Simulation summary

Compound, Space group, Theory, Result
orthorhombic ZnInO4B, Pnma, "a hybrid's calculation of manganese's light (HSE06 ΔSCF on r²SCAN+U's structure, scaled to measurement)", photon energy of Mn(II) emission 1.79 eV
monoclinic CrLiPO4, P2_1/m, r²SCAN+U, minimum phosphorus–oxygen bond distance d_min 1.53 Å; minimum lithium–oxygen bond distance d_min 1.93 Å; minimum chromium–oxygen bond distance d_min 2.03 Å